Crystal	Space group	System	Theory	Remark	ΔHf [eV per atom]	observed
SiNH	P21/c	no spin	r²SCAN+rVV10	-	-0.7	-
HfSn4S6Se4	P3m1	-	LDA	doubtful: it includes the strain energy of another functional's geometry	-0.7	-
Sc2SnSe	R-3m	-	optB88-vdW	doubtful: it relaxed to a cell whose proportions differ from the given one's by over 8%	-1.1	-
Ce	Cmcm	-	r²SCAN	-	0.0	-
Pb4V2O4(Se2O5)(SeO3)4	Fdd2	-	vdW-DF-cx	-	-1.3	-
Ru₃Rh₂Ag	P3m1, trigonal	-	WC	doubtful: it includes the strain energy of another functional's geometry	0.2	-
Ti4FeNi	Cmmm	-	PET-OMat-S (machine-learned potential)	-	-0.3	-
Tm2O2Te	I4/mmm	-	r²SCAN	-	-3.3	-
Co2Se3	R-3c	-	r²SCAN	-	-0.3	-
ScPtPdIn	F4̄3m, cubic	-	MACE-MPA-0 (machine-learned potential)	-	-0.9	-
RhGe2	Fm-3m	-	RPA@r²SCAN	-	-0.2	-
K₂MnF₆	Fm3̄m, cubic	-	r²SCAN	-	-3.0	-
BaSrMgAsP	Cmc2₁, orthorhombic	-	r²SCAN+rVV10	-	-1.3	-
Heusler Ni₂NbAl	-	-	r²SCAN	-	-0.5	-
Zr3Bi2As	Cmcm	-	r²SCAN	-	-0.7	-
LiMnInBr₄	P2₁/m, monoclinic	-	r²SCAN+U+rVV10	-	-1.2	-
La₁₆SnSi₁₁	P4̄, tetragonal	-	r²SCAN	-	-0.8	-
Rb₄Ti₂NH₂OF₁₅	P1, triclinic	-	r²SCAN	-	-2.9	-
In₅NAs₃Sb	R3m, rhombohedral	-	r²SCAN	-	-0.1	-
AgYScAl	F-43m	-	SevenNet-0 (machine-learned potential)	-	-0.4	-
D03-ordered Fe₃Al	-	-	BLYP	-	-0.2	formation enthalpy = -78 kJ/mol (assessed experimental data)
ScMg₂Au₃	P3̄m1, trigonal	-	r²SCAN	-	-0.7	-
Y2SeO5	Aem2	-	r²SCAN+D3(BJ)	-	-2.8	-
Ca₂Zn₃Al	Cm, monoclinic	-	r²SCAN	-	-0.3	-
GaN	P4₂/mnm, tetragonal	-	MACE-MPA-0 (machine-learned potential)	-	-0.5	GaN (P63mc): formation enthalpy = -37.7 kcal/mol (N2 equilibrium pressure)
RbBa2P5O15	Pc	-	B3LYP	-	-2.6	-
SrIn₂Ga₂	I4/mmm, tetragonal	-	r²SCAN	-	-0.4	-
Sr₄IrAu	P4/mmm, tetragonal	-	LDA	doubtful: it includes the strain energy of another functional's geometry	-0.3	-
Hf₃Ti₂Rh₃	Immm, orthorhombic	-	r²SCAN	-	-0.7	-
PbSi₆C₃	R3m, rhombohedral	-	rev-vdW-DF2	-	0.2	-
Y3AsSe6	Cmc21	-	r²SCAN+rVV10	-	-1.6	-
Zr₃TiSe₈	R3̄m, rhombohedral	-	r²SCAN+rVV10	-	-1.5	-